We ran PBEsol on the (100) facet of Ca2Pd3 (P4/mbm) (3.5 Å film) and found that its specific surface energy is 1.05 J m⁻². We ran r²SCAN on ordered In0.5Ga0.5O (R-3m) (at 300 K) (remark: metallic, and in good metals electrons carry most of the heat; the lattice part leaves out scattering by electrons, so may be too high) and found that its phonon thermal conductivity is 19 W m-1 K-1, its lattice thermal conductivity κ_l in the absence of isotopic disorder is 19 W m-1 K-1, its lattice contribution to the thermal conductivity with 100 nm grains is 11 W m-1 K-1, its phonon thermal diffusivity D_ph is 7.0 mm²/s, its isochoric heat capacity per unit volume is 2.66 MJ/(m³ K) and its anharmonic linewidth/frequency (heat-capacity-weighted, %) is 1.7. When BaGe2P2 (P42mc) is calculated with r²SCAN, the average volume per atom is 25.1 Å³/atom. In experiments on BaGe2P2 (P42mc), the volume is 24.66 Å³/atom (diffraction). When C10H10Cl2N6O2Zn (P21/m) is calculated with r²SCAN+rVV10, the conduction-band density-of-states effective mass is 5.1 mₑ, the effective density of states at the conduction band edge at 300 K is 2.9e+20 per cm³, the energy difference between the first and second conduction bands is 0.00 eV, the m_h is 5.1 mₑ, the valence-band density-of-states effective mass is 8.9 mₑ and the 300 K effective density of valence-band states N_V is 6.7e+20 per cm³.